r2SCAN+rVV10 predicts that Pb2S3 (space group R-3m) (on the lattice of Sn2S3) has a lowest Γ-point phonon frequency excluding acoustic modes (imaginary reported as negative) of 39.32 cm⁻¹.
r2SCAN+rVV10 with HSE06 band edges predicts that the point defect $\mathrm{V_{Sb}}$ in BiSbTe$_{3}$ (space group #10) (remark: further charges may be stable) has a trap level E$_{t}$ − E$_{v}$ (3−/+) of 0.05 eV and a trap depth E$_{c}$ − E$_{t}$ (3−/+) of 0.58 eV.
PBEsol predicts that ilmenite-type magnesium metagermanate (space group #148) (ε = +1% along [0001], all other strain components zero) has a harmonic mean of the directional hole effective masses of 1.839 m_e, a strain energy per atom of 0.715 meV/atom and a uniaxial stress (tension positive) of 2.861 GPa.
r2SCAN+U gives Mn$_{2}$Sn(PO$_{4}$)$_{3}$ (space group #167) a number of electrons in occupied 3d states per Mn atom of 5.0, an occupied Mn 3d band center relative to the Fermi level of -3.19 eV, a number of electrons in occupied 5s states per Sn atom of 0.7, an occupied Sn 5s band center relative to the Fermi level of -9.54 eV, a number of electrons in occupied 5p states per Sn atom of 0.9 and an occupied Sn 5p band center relative to the Fermi level of -7.34 eV.
PET-OMAD-S (machine-learned potential) predicts that YScPd2Ga2 (space group P-3m1) has a lowest Γ-point phonon frequency excluding acoustic modes (imaginary reported as negative) of 75.65 cm⁻¹.
PBEsol predicts that Al$_{4}$N$_{2}$AsSb (space group #25) has a B$_{0}$ of 99 GPa.
r2SCAN+rVV10 predicts that Nb$_{2}$PtSe$_{6}$ (space group #12) has a resistivity–mean free path product along the worst axis of 109 ×10⁻¹⁶ Ω m².
LAK gives BST 50/50 (space group #225) a calculated E$_{g}$ (direct) of 2.28 eV. Experimentally, BaSrTi2O6 (alloy, Pm-3m) has a smallest direct gap of 3.96 eV (film, optical transmittance).
PBEsol predicts that Ta$_{2}$VC$_{2}$ (space group #166) has a bulk resistivity at room temperature of 16 μΩ·cm.
r2SCAN+D3(BJ) gives TiSe5 (space group Cmcm) (+1.2% biaxial strain in the (010) plane) a strain energy per atom of 2.700 meV/atom and a mean in-plane normal stress in the tension-positive convention of 1.567 GPa.
EAM (force field) gives PtAg$_{3}$ (space group #221) a volume per atom of 16 Å³/atom.
r2SCAN+rVV10 predicts that the neutral point defect $\mathrm{V_{Te}}$ in 2H-molybdenum(IV) telluride (space group #194) has a net magnetic moment of the vacancy supercell relative to the pristine supercell of 0.00 μB.